| Formula | Space group | Case | Functional | Result | lab value |
|---|---|---|---|---|---|
| tetragonal AlTaO4 (aluminum tantalate) | I41md | H_{i} | r²SCAN with HSE06 band edges | number of unpaired electrons per defect of charge +1 0.00; number of unpaired electrons per defect of charge 0 1; number of unpaired electrons per defect of charge -1 0.00 | - |
| tetragonal Cu3NiLa2Si4 | P-4m2 | - | r2SCAN | volume per atom 16.8 Å^3/atom | - |
| trigonal V2CoBaO8 | P-3 | - | HSE06 | calculated band gap 2.74 eV | - |
| tetragonal SnPbSe2 | P4/mmm | +0.8% (001) biaxial strain | r2SCAN | out-of-plane strain normal to (001) -0.166 % | - |
| 6H SiC(0001)B/hexagonal WS2(0001) interface | - | - | r²SCAN+rVV10 | ideal work of separation 0.59 J/m2; shortest interatomic distance across the interface 2.30 Å; interface dipole potential 0.48 eV | - |
| monoclinic Zn3Mn4Sc2C3 | C2/c | - | r2SCAN | N(EF) 0.60 per eV per atom | - |
| hexagonal Laves phase Fe2Nb | - | - | revPBE | heat of formation -0.13 eV atom⁻¹ | formation enthalpy = -40.8 kJ/mol (C14 Laves (MgZn2 type), drop solution calorimetry) |
| cubic AgIrZrSc | F-43m | V_{Ag}^{0}, simulation box of 32 atoms | HSE06 | density of electronic states g(E) within roughly 0.4 eV on either side of the Fermi level 0.561 states/eV per atom | - |